DFT results

Within DFT (r2SCAN), Cu2 Hg1 S1 Se3 Si1 (No. 8) (remark: signs depend on the cell's orientation) is found to have a piezoelectric matrix element e31 (stress-charge form) of 0.15 C/m2, a piezoelectric matrix element e32 (stress-charge form) of 0.14 C/m2, a piezoelectric matrix element e33 (stress-charge form) of 0.07 C/m2 and a piezoelectric matrix element e35 (stress-charge form) of -0.02 C/m2. Within r2SCAN+rVV10, Pd1 S2 Se1 Si1 (No. 12) (T = 600 K) is found to have a median velocity of phonons carrying heat along the best-conducting direction of 2.7 km/s and a median τ of heat-carrying phonons along the κ_max direction of 7.7 ps. Within DFT (r2SCAN), Al5 As5 Ga1 Sb1 (No. 156) is found to have a calculated band gap of 0.58 eV. Within r2SCAN+rVV10 with HSE06 band edges, monoclinic La2Si2O7 (011) with a tetragonal InGaP2 (112) [zincblende (110)] overlayer is found to have a barrier height for holes going from the film to the substrate of 1.90 eV and a barrier height for electrons going from the substrate to the film of -3.27 eV. Aluminum on the germanium site in stannite Cu2HgGeS4 (No. 121) (growth conditions giving the lowest defect formation energy) was studied in r2SCAN with HSE06 band edges, where its charge-state 0 formation energy (EF at the VB maximum) equals 0.96 eV and its charge-state -1 formation energy (EF at the VB maximum) equals 0.99 eV. Within DFT (r2SCAN), pyrochlore Er2V2O7 is found to have a density of 7.44 g/cm³, a decomposition energy ΔEd (compound minus competing phases) of 46 meV atom⁻¹ and a total density of states (TDOS) at EF of 0.06 per eV per atom. Within DFT (r2SCAN), NaZnHSe (R-3m) (at 300 K) is found to have a phonon thermal conductivity of 1.9 W/(m·K), a κL (isotopically pure) of 1.9 W/(m·K), a thermal diffusivity of the lattice of 1.0 mm²/s and a CV/V of 1.82 MJ/(m³ K). As measured, Al0.5Ga1.5O3 (alloy, monoclinic beta, C2/m) has a band gap of 5.15 eV (film, XPS energy loss onset). Al1 Ga3 O6 (No. 148) was studied in hybrid DFT (HSE06), where its calculated minimum direct band gap equals 5.45 eV, its density equals 5.91 g/cm³ and its decomposition energy ΔEd (compound minus competing phases) equals 29 meV atom⁻¹. Within DFT (r2SCAN), Sr10Si10O (Immm) is found to have a reflection dip wavelength λ_dip of 500 nm and a reflectance at the dip minimum of 31 %. Br2 Pb2 S1 (No. 63) was studied in r2SCAN+rVV10, where its calculated band gap equals 2.00 eV. Ag2CuMnO4 (P2/m) (at 300 K) was studied in r2SCAN+U, where its median velocity of phonons carrying heat along the best-conducting direction equals 2.3 km/s and its median τ of heat-carrying phonons along the κ_max direction equals 5.9 ps. B2 La1 O6 Y1 (No. 26) was studied in an estimate of Ce³⁺'s light (PBEsol ΔSCF and a learned potential's force constants, scaled to measurement), where its estimated Ce³⁺ 5d–4f photoluminescence (PL) energy equals 3.74 eV. Within DFT (r2SCAN), Zr2CuZn (P4/mmm) is found to have a minimum Zr–Cu interatomic distance of 2.83 Å and a minimum Zr–Zn interatomic distance of 2.87 Å. Within GFN1-xTB (tight binding), Al5 As4 Ga3 P4 (No. 1) (uniaxial [100] strain of -3%) is found to have a cell volume per atom of 17.6 Å^3/atom. an As1 Ba1 O6 Pt1(10-11) slab (No. 149) (outermost layer 2 O, subsurface As) was studied in DFT (r2SCAN), where its E_vac − EF equals 6.18 eV. Within DFT (r2SCAN), Eu1 Tl2 Y1 (No. 123) is found to have a DOS at EF with SOC of 0.71 per eV per atom.